First-principles data

formula	space group	system	method	remark	top optical phonon [cm-1]	observed
tetragonal NdScGe	I4/mmm	-	r2SCAN	without LO-TO splitting	250	-
cubic MgPtPdSi	F4̄3m	-	PBEsol	without LO-TO splitting	315	-
Y2Cu2Zn	Immm	-	PET-MAD-S 1.6 (machine-learned potential)	without LO-TO splitting	195	-
scheelite-type BaMoO₄	I4₁/a	-	r2SCAN	without LO-TO splitting	907	highest zone-centre phonon = 892 cm⁻¹ (spontaneous Raman)
monoclinic Cs₂HfBr₂I₄	C2/m	-	HSE06	without LO-TO splitting	200	-
cinnabar-phase CdTe	-	-	SOGGA	without LO-TO splitting	175	CdTe (F-43m): highest zone-centre phonon = 141 cm⁻¹ (Raman scattering)
tetragonal TlPbI₃	I4/mcm	-	r2SCAN	without LO-TO splitting	121	-
orthorhombic PbZnSnTe₃	Imm2	-	PBEsol	without LO-TO splitting	126	-
rhombohedral VSb₃Se₈	R3̄m	-	r²SCAN+rVV10	without LO-TO splitting	273	-
trigonal RbCu₃Se₂	P3̄m1	-	r²SCAN+rVV10	without LO-TO splitting	341	-
fct CoPt	-	-2% uniaxial strain along [001]	SevenNet-l3i5 (machine-learned potential)	without LO-TO splitting	230	-
hexagonal MgNH	P6/m	-	r2SCAN	without LO-TO splitting	3462	-
tetragonal Ag₂MgSiTe₄	I4̄2m	-	SevenNet-l3i5 (machine-learned potential)	without LO-TO splitting	329	-
tetragonal MgMnCo₂	P4/mmm	-	PET-OMat-S (machine-learned potential)	without LO-TO splitting	302	-
rhombohedral Rb₂Sr(SeO₄)₂	R3̄m	-	r2SCAN	has imaginary modes; without LO-TO splitting	905	-
rhombohedral Ge₄As₂Te₇	R3̄m	-	r²SCAN+rVV10	has imaginary modes; without LO-TO splitting	190	-
Ba3Ag2P4	C2/m	-	PBEsol	without LO-TO splitting	332	-
tetragonal Mg₂CuAlSe₄	I4̄2m	-	r2SCAN	without LO-TO splitting	349	-
monoclinic MnP₂S₆	C2	-	r²SCAN+rVV10	without LO-TO splitting	590	-
monoclinic MgOF	C2/m	-	vdW-DF-cx	without LO-TO splitting	949	-
trigonal ordered PtSi₀.₅Ge₁.₅	P3m1	-	HSE06	without LO-TO splitting	423	-
triclinic C₁₈H₁₀Cl₂O₂S₂	P1̄	-3.6% uniaxial strain along [100]	r²SCAN+D3(BJ)	without LO-TO splitting	3214	-
trigonal Pb₃Hg₅S₈	P3m1	-	PET-OMat-S (machine-learned potential)	without LO-TO splitting	255	-
Hf4ZnC2S	P-6m2	-	PBEsol	without LO-TO splitting	604	-